Simulation summary

* Au1 Ge1 In2 Sr1 (space group #107), +1% uniaxial strain along [110]: DFT-HSE06 theoretical band gap E_g 0.0 eV
* La1 Pt5 (space group #191), (10-10) surface, outermost layer half a plane of LaPt, subsurface Pt: DFT-r2SCAN work function φ 3.2 eV
* As1 C1 Nb1 V1 (space group #164): DFT-r2SCAN DOS(E_F) 0.46 per eV per atom
* Ge3 Pd1 Sc2 (space group #8): DFT-r2SCAN shear modulus of elasticity 27.9 GPa, elastic modulus 76.5 GPa, ν 0.37, crystal density 6.41 g cm⁻³, bulk modulus (K) 98.5 GPa, universal elastic anisotropy index 4.0
* 1T-MoTe2: DFT (LDA) volume per atom 24 Å³/atom [expt.: MoTe2 (P63/mmc): volume 24.96 Å³/atom (diffraction)]
* hP12-WB2, cadmium replacing tungsten, 1 in 16: r2SCAN+SOC near-Fermi-level density of states (DOS, window half-width ≈ 0.4 eV) 0.257 states/eV per atom
* K2UTiSe4 (space group P2/m): r2SCAN+rVV10 principal component of the electric field gradient at the titanium site -3.60 ×10²¹ V/m², Ti-site field-gradient asymmetry parameter 0.50, magnitude of the Ti quadrupole coupling constant 21.5 MHz, Ti NQR frequency ν_NQR (highest line) 4.49 MHz
* antiperovskite Fe4N: DFT-r2SCAN crystal density 7.24 g cm⁻³ [expt.: density 7.21 g/cm³ (roaldite, γ')]